Task: estimate the DFT (PBEsol) result for L10 MnGa [P4/mmm, no. 123].
Answer: phonon-limited resistivity along the most conductive direction at 300 K 18.98 μΩ·cm, absolute value of the average spin polarisation of the phonon-limited current 0.00 % and largest phonon-limited transport spin polarisation along any direction 0.00 %

Task: estimate the DFT (PBEsol) result for HfIr6InB [F-43m, no. 216].
Answer: computed Eg 0.00 eV

Task: estimate the r2SCAN meta-GGA result for LuCuSeS [P3m1].
Answer: magnitude of CQ(Cu) 9.83 MHz, highest pure quadrupole resonance frequency of copper 4.92 MHz, electric field gradient Vzz at Se -8.80 ×10²¹ V/m², EFG asymmetry parameter η at the Se site 0.00, electric field gradient Vzz at S 3.01 ×10²¹ V/m² and EFG asymmetry parameter η at the S site 0.00

Task: estimate the r2SCAN meta-GGA result for Rb2TiCl2F4 [C2/m, no. 12].
Answer: hole effective mass along the b axis 3.1 mₑ and hole effective mass mh* at 11° from [100] 22 mₑ

Task: estimate the r2SCAN meta-GGA result for Li3Lu(BO3)2 [P21/c].
Answer: average Bader volume of Li 3.2 Å³, average Bader volume of Lu 11.9 Å³, average Bader volume of B 1.5 Å³ and average Bader volume of O 16.2 Å³

Task: estimate the r2SCAN meta-GGA result for Co2NiCuAl2In2 [Pm, no. 6] (SL with (m, n) = (2, 2)) (remark: doubtful: it includes the strain energy of another functional's geometry).
Answer: ΔHf -0.17 eV per atom

Task: estimate the DFT-LDA result for InGa2Te2Se [Cm, no. 8] (-3% (001) biaxial strain).
Answer: computed Eg^dir 1.087 eV

Task: estimate the r²SCAN+U+rVV10 result for K3Co2Br8 [R-3m, no. 166].
Answer: number of electrons in occupied 3p states per K atom 6.0, occupied K 3p band centre relative to EF -12.45 eV, number of electrons in occupied 3d states per Co atom 7.3, occupied Co 3d band centre relative to EF -3.21 eV, number of electrons in occupied 4p states per Br atom 5.6 and occupied Br 4p band centre relative to EF -1.54 eV

In the lab, BaTiO3 (P4mm) at ambient pressure shows a band gap of 3.2 eV.
Q: What does GW (G₀W₀@PBE) give for rhombohedral BaTiO3 [R3m, no. 160] (under 4 GPa)?
A: The computed Eg is 3.56 eV.

Task: estimate the r2SCAN meta-GGA result for Mn17Si2C4 [P21/m, no. 11].
Answer: PDOS(EF) of manganese 3d orbitals per eV per atom of Mn 0.56, PDOS(EF) of silicon 3p orbitals per eV per atom of Si 0.14 and PDOS(EF) of carbon 2p orbitals per eV per atom of C 0.11

Task: estimate the r2SCAN meta-GGA result for Na2YbWO4(PO4) [Ibca].
Answer: magnetic moment 0.08 Bohr magnetons per atom

Q: What does r2SCAN meta-GGA give for Y5AgZn4 [P4/mmm, no. 123]?
A: The (ρλ)_max (worst transport axis) is 18.9 ×10⁻¹⁶ Ω m².

Task: estimate the PBEsol+DMFT result for TiZnIn2 [P4/mmm, no. 123].
Answer: computed Eg 0.00 eV

Q: What does HSE06 hybrid DFT give for ordered Na0.5Li0.5AsS2 [P1, no. 1]?
A: The computed Eg is 1.98 eV.

Q: What does r²SCAN+rVV10 give for a neutral missing tellurium atom in Ag3GeTe4 [I-42m, no. 121]?
A: The change in net spin moment caused by a single vacancy is 0.00 Bohr magnetons.

Q: What does r²SCAN+U give for NaAg2UCl8 [P-1, no. 2]?
A: The ΔHf is -1.45 eV per atom.